First-principles data

orthorhombic CaZrO3 [Pnma]
functional: r2SCAN+rVV10
magnetic moment: 0.00 μB per atom

GdIr3Be2 [P6/mmm]
functional: DFT (r2SCAN)
formation energy: -0.70 eV per atom

LiMgH3 [R3c]
functional: QSGW
calculated band gap: 7.70 eV

ReO3-type scandium trifluoride
functional: DFT-PBE
remark: doubtful
hole mass (harmonic mean over directions): 3.839 m_e

antifluorite sodium selenide
functional: DFT-PBEsol
lowest optical phonon at the zone centre (negative if imaginary): 157.5 cm⁻¹
mean lattice thermal conductivity at 300 K: 4.192 W/(m K)
mean lattice thermal conductivity at 300 K with a single isotope of each element: 4.236 W/(m K)

cubic rubidium tantalate
functional: hybrid DFT (HSE06)
volume: 13.1 Å³ per atom
experiment: RbTaO3 (C2/m): volume 16.53 Å³/atom (diffraction)

LiCaH₃ [No. 127]
functional: DFT (r2SCAN)
formation energy: -0.56 eV per atom

wurtzite GaN [P63mc]
functional: DFT-PBEsol
lowest optical phonon at the zone centre (negative if imaginary): 136.1 cm⁻¹
mean lattice thermal conductivity at 300 K: 227.9 W/(m K)
lattice thermal conductivity across the c axis at 300 K: 227.0 W/(m K)
mean lattice thermal conductivity at 300 K with a single isotope of each element: 308.9 W/(m K)
experiment: thermal conductivity 230 W/(m K) (295 K), thermal conductivity 2 W/(cm K), or 200 W/(m K) (single crystal, 1e+18 carriers per cm³, in the basal plane, 298 K, n-type, laser flash)

ZrNbTc [I4mm]
functional: DFT (r2SCAN)
magnetic moment: 0.00 μB per atom

LiScSe₂ [No. 227]
functional: r2SCAN+rVV10
calculated band gap: 1.34 eV

hexagonal sodium antimonide
functional: revPBE
hole mass (harmonic mean over directions): 0.231 m_e

Cs₂MnCl₄ (cesium tetrachloromanganate(II)) [No. 139]
functional: r2SCAN+U
magnetic moment: 0.00 μB per atom